r²SCAN predicts that Pd2Zn3 (space group R-3m) has a L* (CIELAB colour) of 85, an a* coordinate in CIELAB color space of -1, a colour coordinate b* of 14 and a chroma in the CIE L*a*b* colour space of 14.
PET-MAD-S 1.6 (machine-learned potential) predicts that In4As3Sb (space group Pmm2) has a lowest zone-center optical phonon frequency (negative if imaginary) of 44.18 cm⁻¹.
r²SCAN predicts that CeCo3B2(10-11) (space group P6/mmm) (terminated by B over CeCo2) has a work function φ of 3.24 eV.
vdW-DF3-opt1 predicts that NiAs-type titanium monoselenide ((11$\bar{2}$0) in-plane biaxial strain of +2%) has a lowest zone-center optical phonon frequency (negative if imaginary) of 163.6 cm⁻¹.
r²SCAN gives CuScZrSe$_{4}$ (space group Imma) (temp. 300 K) a grain-interior phonon thermal conductivity parallel to a at 100 nm grain size of 2.4 W m⁻¹ K⁻¹, a lattice thermal conductivity along the b axis within a single 100 nm grain of 2.2 W m⁻¹ K⁻¹ and an intragrain lattice thermal conductivity along c for a grain size of 100 nm of 2.0 W m⁻¹ K⁻¹.
r²SCAN predicts that B on Mg's site next to F on O's site in MgO (space group Fm-3m) (remark: B_Mg–F_O can rearrange into a lower defect; some electrons of B_Mg(-2) may be the host's own) has a binding energy of the complex for $\mathrm{B_{Mg}}^{-2}$ + $\mathrm{F_{O}}^{+1}$ ⇌ ($\mathrm{B_{Mg}}$–$\mathrm{F_{O}}$)$^{-1}$ (> 0 is attractive) of 2.00 eV.
optB88-vdW predicts that NbIr (space group P4/mmm) has a C33 of 440 GPa, a C44 of 128 GPa and a C66 of 46.8 GPa.
r²SCAN predicts that Zr$_{6}$IrZn$_{5}$ (space group Cmmm) has a D(E$_{F}$) of 0.46 per eV per atom.
HSE06 with spin–orbit coupling gives p-type carriers in Cd$_{2}$SeS (space group P$\bar{4}$m2) a thermopower S with 1e+18 carriers/cm³ at 600 K of 625 μV/K, a thermopower S with 1e+19 carriers/cm³ at 600 K of 428 μV/K, a thermopower S with 1e+20 carriers/cm³ at 600 K of 243 μV/K and a thermopower S with 1e+21 carriers/cm³ at 600 K of 108 μV/K.
r²SCAN predicts that half-Heusler LiAlSi (remark: signs depend on the cell's orientation) has a d$_{14}$ of 7.3 pC/N.
r²SCAN+rVV10 gives IrTeSe$_{4}$ (space group C2/m) an occupied Se 4p band centre relative to E$_{F}$ of -3.66 eV.
HSE06 with spin–orbit coupling gives holes in C18H15AgN4O4 (space group P-1) (remark: The holes are so heavy that they may hop rather than move in bands, which the calculation assumes) a maximum PF/τ at room temperature of 5.2 ×10¹⁰ W/(m K² s), a maximum PF/τ at 600 K of 3.8 ×10¹⁰ W/(m K² s) and a maximum PF/τ at 900 K of 3.0 ×10¹⁰ W/(m K² s).
RPA@r²SCAN predicts that ZnGa$_{2}$ (space group Fm$\bar{3}$m) has a heat of formation of 0.07 eV/atom.
PBEsol+DMFT at 600 K with a fixed double counting, paramagnetic gives MnNi$_{5}$ (space group Cmmm) a DMFT gap in the paramagnetic phase of 0.0 eV, a highest DMFT-calculated instantaneous local moment along the quantization axis of 3.64 μ_B and a largest long-lived local moment along one axis in paramagnetic DMFT of 3.46 μ_B.
r²SCAN gives LaAu$_{2}$In$_{2}$ (space group P4/nmm) a V$_{zz}$(La) of 4.51 ×10²¹ V/m², an asymmetry parameter η of the La EFG tensor of 0.00, a magnitude of the La quadrupole coupling constant of 22.5 MHz and a highest La NQR frequency of 4.81 MHz.
HSE06 predicts that a $\mathrm{Va_{Sn}}$ center in MgSnAsP (space group I2$_{1}$2$_{1}$2$_{1}$) (remark: further charges may be stable) has a (+2/+1) double donor level above the valence band of 0.34 eV, a (+2/+1) double donor level below the conduction band of 1.38 eV, a (+1/0) donor level above the valence band of 0.39 eV and a donor ionization energy (+1/0) of 1.33 eV.
r²SCAN predicts that the (010) surface of Cd15PdTe15 (space group Pmn21) has a specific surface energy of 0.23 J m-2.
r²SCAN predicts that Ni3Ir2Pt2 (space group C2/m) has an elastic constant C$_{11}$ of 436 GPa, an elastic constant C$_{12}$ of 205 GPa, an elastic constant C$_{13}$ of 155 GPa, an elastic constant C$_{22}$ of 372 GPa, an elastic constant C$_{23}$ of 198 GPa and an elastic constant C$_{33}$ of 391 GPa.
r²SCAN predicts that Sr$_{2}$CaIrO$_{6}$ (space group I4/m) has a hole effective mass in the ab plane of 3.2 mₑ.
r²SCAN gives Li$_{8}$AuIn$_{2}$ (space group R$\bar{3}$m) an imaginary part of the interband dielectric function at 3 eV of 3.4 and an imaginary part of the interband dielectric function at 5 eV of 4.1.
r²SCAN+rVV10 predicts that SrAgPb$_{2}$Cl$_{8}$ (space group P2/m) has a wavelength of the dip in reflectivity of 480 nm and a reflectivity at the dip of 9 %.
r²SCAN+U predicts that MnTe$_{6}$O$_{13}$ (space group R$\bar{3}$) has an avg. Bader vol. (Mn) of 10.0 Å^3, an avg. Bader vol. (Te) of 17.0 Å^3 and an avg. Bader vol. (O) of 14.2 Å^3.
In experiments on BaFeSi4O10 (P4/ncc), the volume is 14.19 Å³/atom (diffraction). r²SCAN gives BaFeSi$_{4}$O$_{10}$ (space group P4/ncc) a volume per atom of 14.4 Å^3/atom.
HSE06 with spin-orbit coupling predicts that Li$_{2}$TaNbO$_{4}$ (space group Pmma) has a calculated energy band gap of 2.40 eV.
r²SCAN with spin–orbit coupling gives p-type carriers in cristobalite-like germanium diselenide (space group I$\bar{4}$2d) a thermopower S with 1e+18 carriers/cm³ at 900 K of 752 μV/K, a thermopower S with 1e+19 carriers/cm³ at 900 K of 554 μV/K, a thermopower S with 1e+20 carriers/cm³ at 900 K of 362 μV/K and a thermopower S with 1e+21 carriers/cm³ at 900 K of 187 μV/K.
r²SCAN predicts that Y$_{2}$Pd$_{2}$Ag (space group P4/mbm) has a heat of formation of -0.75 eV/atom.
r²SCAN+rVV10 gives Cs$_{3}$PdO$_{2}$ (space group Pnnm) an average electron effective mass of 7.20 mₑ.
r²SCAN+U gives Cs$_{12}$Ba$_{6}$MnMo$_{11}$O$_{48}$ (space group P1) a bulk modulus B$_{0}$ of 33 GPa.
r²SCAN gives SnSi$_{3}$ (space group P3m1) a lowest zone-center optical phonon frequency (negative if imaginary) of 75.38 cm⁻¹, a κ$_{l}$,avg (300 K) of 55.92 W m⁻¹ K⁻¹, a κ$_{ph}$(300 K) perpendicular to the c axis of 65.94 W m⁻¹ K⁻¹, a κ$_{L}$ along the c axis at room temperature of 35.88 W m⁻¹ K⁻¹ and an isotropic average of the lattice thermal conductivity tensor at room temperature in the absence of isotopic disorder of 64.84 W m⁻¹ K⁻¹.
r²SCAN+U+rVV10 predicts that AgCuNpCl$_{6}$ (space group P$\bar{3}$1c) has a magnitude of the Np spin magnetic moment with spin-orbit coupling of 2.74 μ_B and a total spin moment M$_{spin}$ with spin–orbit coupling (SOC) of 2.87 μB per formula unit.
r²SCAN+U+rVV10 gives Fr$_{2}$NiI$_{5}$ (space group I4mm) a total magnetic moment per atom of 0.12 μB/atom.
r²SCAN predicts that Na2WO4 (space group Fd-3m) has a total magnetic moment per atom of 0.00 μB/atom.